Calculated properties

We ran r2SCAN on AgAl4Ba4O15Y3 (Cmc21) and found that its total magnetic moment per atom is 0.0 μ_B/atom.
We ran r2SCAN on ordered YIn0.5Al0.5 (P4/mmm) and found that its elastic modulus c11 is 79.1 GPa, its elastic modulus c12 is 54.5 GPa, its elastic modulus c13 is 57.8 GPa, its elastic modulus c33 is 74.6 GPa, its elastic modulus c44 is 57.5 GPa and its elastic modulus c66 is 57.6 GPa.
We ran r2SCAN on IrLaNSi (P4/nmm) and found that its silicon 3p occupation number per atom is 2.3, its occupied Si 3p band centre relative to EF is -4.76 eV, its nitrogen 2p occupation number per atom is 4.1 and its occupied N 2p band centre relative to EF is -3.71 eV.
We ran r2SCAN+rVV10 on AuSe2Te3Y6 (C2/m) and found that its tellurium 5p occupation number per atom is 4.6, its occupied Te 5p band centre relative to EF is -4.25 eV, its selenium 4p occupation number per atom is 4.6 and its occupied Se 4p band centre relative to EF is -4.96 eV.
We ran r2SCAN+U shifted to the HSE06 gap on NbO4V (P21/c) and found that its computed excess of the optical onset over the energy gap is 0.05 eV, its lowest photon energy with direct absorption coefficient α_dir ≥ 10 μm⁻¹ is 2.76 eV, its coefficient of direct absorption for 589 nm light is 0.00 per μm and its ideal PCE at 0.5 μm absorber thickness (direct transitions only) is 11.5 %.
We ran r2SCAN on LiDyGe (P-62m) and found that its main component Vzz of the EFG tensor at Li is 0.05 ×10²¹ V/m², its EFG asymmetry parameter η at the Li site is 0.22, its abs(CQ) for Li is 0.046 MHz and its highest nuclear quadrupole resonance frequency of lithium is 0.023 MHz.
We ran r2SCAN on BaPt2S4 (P21/m) (temp. 300 K) and found that its ω at 50% κph accumulation is 40 cm^-1 and its ω at 90% κph accumulation is 145 cm^-1.
When ZrTe2 (zirconium ditelluride) (P63mc) is calculated with r2SCAN+rVV10, the main component Vzz of the EFG tensor at Zr is -4.29 ×10²¹ V/m², the EFG asymmetry parameter η at the Zr site is 0.00, the abs(CQ) for Zr is 18.3 MHz and the highest nuclear quadrupole resonance frequency of zirconium is 5.48 MHz.
We ran r2SCAN on AlCu4Ge3Y2 (P-4m2) and found that its Re(ε) at 633 nm is 3.1 and its ε2 at 633 nm is 18.
When Al5As3InP3 (P3m1) (at 6 GPa) is calculated with r2SCAN50, the computed direct gap Eg,dir is 4.703 eV.
We ran r2SCAN on KNiPaS3 (Cmcm) and found that its elastic shear modulus is 23.7 GPa, its Young's modulus E is 59.9 GPa, its Poisson ratio (ν) is 0.26, its mass per unit volume is 5.15 g/cm^3, its modulus of hydrostatic compression is 37.3 GPa and its elastic anisotropy index Aᵁ is 3.6.
When non-crystalline Ge42Se30S28 is calculated with r2SCAN+rVV10 (remark: a learned potential made the glass; this method failed its lab check; its conductivities tend to be low), the 600 K thermal conductivity by the Allen-Feldman (AF) method is 0.205 W/m·K.
We ran r2SCAN+U+rVV10 shifted to the HSE06 gap on Br5InMnPb (C2/c) and found that its principal refractive index at 589 nm (axis inclined 12° to c) is 2.09, its refractive index at 589 nm for light polarized at 11° to a is 2.14 and its index of refraction along b at a wavelength of 589 nm is 2.17.
When CaPS4 (P-1) is calculated with r2SCAN+rVV10, the hole density-of-states effective mass is 9.2 m₀, the hole effective density of states (Nv) at 300 K is 7e+20 per cm³ and the energy offset between the first and second valence bands is 0.07 eV.
We ran r2SCAN+rVV10 on layered antiperovskite Na4OI2(001) covered by cubic CaSe(100) and found that its work of separation is 0.23 J/m^2, its minimum atom–atom distance between film and substrate is 3.35 angstrom and its dipole-induced potential shift at the interface is 0.21 eV.
When TlCu(CO3)(OH) (P63/m) is calculated with r2SCAN+U, the E_f is -1.2 eV per atom.
When I4NaSb (P2/c) (temperature: 600, bands: hse06, carriers: holes, doping: 19) is calculated with perturbation theory (r2SCAN), the ε_inf specified in the AMSET settings is 5.3.
When AsRh2Sr2 (C2/c) is calculated with r2SCAN, the Sr 4d contribution to N(EF) in states per eV per Sr atom is 0.096, the Rh 4d contribution to N(EF) in states per eV per Rh atom is 0.11, the As 4s contribution to N(EF) in states per eV per As atom is 0.014 and the As 4p contribution to N(EF) in states per eV per As atom is 0.13.
When AlAsO4 (aluminum arsenate) (P3121) (+0.75% (0001) biaxial strain) is calculated with PBEsol, the volume per atom is 14 Å³/atom. Measurements on unstrained AlAsO4 (P3121) find a volume of 13.66 Å³/atom (diffraction).
We ran r2SCAN + spin-orbit coupling on (NH4)2PaF7 (ammonium heptafluoroprotactinate) (P21/c) and found that its Eg (r2SCAN+SOC) is 4.30 eV.
When Nb7S14Ti2 (Cmcm) (double counting: fixed, bands: pbesol, kelvin: 600) is calculated with PBEsol+DMFT at 600 K with a fixed double counting, the percentage of magnetic-ion-derived states at the poorer edge of the DMFT gap Eg, reported as 0 if Eg is zero or set by a wide band is 0.00 %.
When RaF2 (Fm-3m) is calculated with EV93, the computed band-gap energy is 6.5 eV.
We ran optB88-vdW on an atomically thin sheet of SnO2 (tin dioxide) (P-3m1) (1-layer slab) and found that its cleaving energy is 0.5 J/m^2.
We ran HSE06 on Sr5As4 (Cmce) and found that its computed smallest direct gap is 1.43 eV and its computed Eg (with SOC) is 1.04 eV.
We ran r2SCAN+U on BiCoO5Zn (P21/c) and found that its volume per atom is 14 Å³/atom.
We ran r2SCAN on Cs2P2SO5 (Imm2) and found that its electron effective mass m* is 0.86 m₀.
We ran r2SCAN on Fe3LiNi3O8 (R-3m) and found that its total magnetic moment per atom is 0.2 μ_B/atom.
We ran r2SCAN+rVV10 on C8H9CuF8N4Sb (P4/nmm) and found that its main component Vzz of the EFG tensor at Cu is -13.7 ×10²¹ V/m², its EFG asymmetry parameter η at the Cu site is 0.00, its abs(CQ) for Cu is 72.9 MHz, its highest nuclear quadrupole resonance frequency of copper is 36.4 MHz, its main component Vzz of the EFG tensor at Sb is -2.13 ×10²¹ V/m² and its EFG asymmetry parameter η at the Sb site is 0.00.
We ran HSE06 on O vacancy in PdSeO3 (P21/m) (site 4f at 0.3 0.54 0.29) and found that its trap level Et − Ev (0/-1) is 2.69 eV and its trap depth Ec − Et (0/-1) is 0.15 eV.
We ran r2SCAN on Al6FeIr5 (Cmmm) and found that its average interband contribution to Im(ε) in the 800–2500 nm range is 14.
We ran r2SCAN+rVV10 with HSE06 band edges on Fm-3m Au(100) on P4/nmm PbClF(001) (remark: this method failed a lab check: a barrier's change between two metals on one substrate) and found that its φBn is 0.952 eV and its φBp is 3.34 eV.
We ran r2SCAN on the (001) face of Ba3IrO7 (P4/mbm) (terminated by a half layer of O, with Ba2O beneath) and found that its E_vac − EF is 4.6 eV.